Computed values

AgCd2GaS4 (Pmn2_1) by r²SCAN -> E_form -0.72 eV/atom
GaAlN2 (P3m1) by GGA-PBEsol -> lowest q = 0 optical phonon frequency ν_opt (minus sign if imaginary) 116.1 cm^-1, mean κ_lat (T = 300 K) 134.6 W/m-K, lattice thermal conductivity perpendicular to the c axis at 300 K 163.0 W/m-K, κL along the c axis at 300 K 77.86 W/m-K, average κL at 300 K (isotopically pure) 143.9 W/m-K
MnFeO4 (Cmmm) by r²SCAN -> crystallographic density Dx 5.40 g/cm³, decomposition energy (negative if stable) 17 meV atom⁻¹, energy of cohesion 4.90 eV/atom, DOS at the Fermi level 0.11 per eV per atom
GaPN2 (P2_1) by phonons at Γ and the response to a field (r²SCAN) -> εs (AMSET input) 8.9, effective polar optical phonon energy 65 meV
hawleyite (cadmium sulfide), -2.4% (001) biaxial strain by GGA-PBEsol -> Poisson's ratio νH in the Hill approximation 0.382, longitudinal wave speed cL in a polycrystal 4.210 km s⁻¹, transverse acoustic velocity vT in polycrystalline form 1.841 km s⁻¹, Debye temperature derived from elastic moduli 213.2 K; vs lab value: unstrained CdS (P63mc): Poisson's ratio = 0.364 (isotropic average of measured elastic constants), longitudinal speed of sound = 4.47 km/s, transverse speed of sound = 1.79 km/s, Debye temperature = 215 K (from elastic constants, low-temperature limit, T = 0)
Zr5VSb3 (P63/mcm) by r²SCAN -> crystallographic density Dx 7.57 g/cm³, decomposition energy (negative if stable) 109 meV atom⁻¹, energy of cohesion 5.11 eV/atom, DOS at the Fermi level 0.73 per eV per atom
Li5Mn4O10 (P1), metal: Li, role: cathode, start: crystal by r²SCAN+U (remark: the crystal is unstable) -> mean Li half-cell voltage on discharge to 1.5 V 2.30 V
Cs4Sb2S5 (C2) by r²SCAN -> crystallographic density Dx 3.54 g/cm³, decomposition energy (negative if stable) 8 meV atom⁻¹, energy of cohesion 3.11 eV/atom
NaLiAl2S4 (Pc) by r²SCAN -> crystallographic density Dx 2.04 g/cm³, decomposition energy (negative if stable) 15 meV atom⁻¹, energy of cohesion 4.14 eV/atom
NbReO2(PO4)2 (P-1) by r²SCAN -> shear elastic modulus 57 GPa, Young's modulus 138 GPa
Na2VCl4 (Cmmm) by r²SCAN+U -> crystallographic density Dx 2.36 g/cm³, decomposition energy (negative if stable) 2 meV atom⁻¹
Ta4WRe5 (R-3m) by GGA-PBE -> crystallographic density Dx 18.79 g/cm³, decomposition energy (negative if stable) 13 meV atom⁻¹, energy of cohesion 8.33 eV/atom, DOS at the Fermi level 0.34 per eV per atom
TlGaO2 (Ima2) by HSE -> computed bandgap 3.25 eV
Hg4TeI2 (C2) by rev-vdW-DF2 -> crystallographic density Dx 8.35 g/cm³
bct indium, under 1 GPa pressure by r²SCAN -> V/N 25.7 Å^3/atom; vs lab value: In (I4/mmm) at ambient pressure: volume = 25.49 Å³/atom (diffraction)
NaLi3Br4 (Pm-3m) by GGA-PBE -> average high-frequency dielectric constant 3.220, n∞ (orientational average) 1.794, optical anisotropy Δn (ne − no) 0.000
tetragonal diplatinum silicide, -3% (001) biaxial strain by PET-MAD-S 1.6 (machine-learned potential) -> lowest q = 0 optical phonon frequency ν_opt (minus sign if imaginary) 116.4 cm^-1
HfSnSeS2 (Pnma) by r²SCAN+rVV10 -> E_form -1.25 eV/atom
titanite-type CaGe2O5 (C2/c) by r²SCAN -> conduction-band density of states effective mass 0.36 m_0, minimum directional electron effective mass 0.35 m_0, largest principal value of the conduction-band effective mass tensor 0.39 m_0, interband spacing to the next-higher band at the electron band edge 2.54 eV, hole density-of-states effective mass 6.00 m_0, effective hole mass mh* along the direction of smallest mass 1.83 m_0
Ba2MnPb2 (Ibam) by r²SCAN -> E_form -0.49 eV/atom
TiMn6Sn4As2 (P6/mmm) by r²SCAN -> maximum on-site magnetic moment 3.60 μB, saturation magnetic polarisation Js 0.00 T, magnitude of the spin polarisation P at the Fermi energy 0.0 %, energy of the lowest non-ferromagnetic order relative to the ferromagnetic state -29.2 meV per magnetic atom
hexagonal WC (P-6m2) by GGA-PBEsol -> a 2.898 Å, c-axis lattice parameter 2.828 Å, crystallographic density Dx 15.81 g/cm³, average nearest-neighbor distance ⟨dNN⟩ 2.191 Å, shortest center-to-vertex distance in the C coordination polyhedron 2.191 Å, maximum first-shell bond length around carbon 2.191 Å; vs lab value: a = 2.91, c = 2.84 Å (hexagonal), density = 15.5 g/cm³ (ceramic, true specific gravity)
famatinite Cu3SbS4 (I-42m) by r²SCAN -> V/N 19.4 Å^3/atom; vs lab value: volume = 19.49 Å³/atom (diffraction)
CaZnGa (P-6m2) by r²SCAN -> crystallographic density Dx 4.59 g/cm³, energy of cohesion 2.60 eV/atom, DOS at the Fermi level 0.38 per eV per atom